Computed values

Within r2SCAN-L, Ta4Mo3 (I4/mmm, tetragonal) is found to have a mean atomic volume of 17.0 Å3/atom.
Within PET-OMat-S (machine-learned potential), the (110) surface of HfZr2NbN4 (P4/mmm) (6.7 Å film) is found to have a surface energy γ of 1.08 J/m2.
InSb2S4Cl (C2/m, monoclinic) was studied in r2SCAN0, where its calculated band gap equals 3.05 eV. When it is measured, the band gap is 1.8 eV (UV-vis diffuse reflectance).
Within r2SCAN+rVV10 with HSE06 band edges, substitutional As on the Ge site in ordered GeTe0.875Se0.125 (R3m, rhombohedral) (site 3a at 0 0 0.5) is found to have a donor level (+1/0) below Ec of 0.04 eV.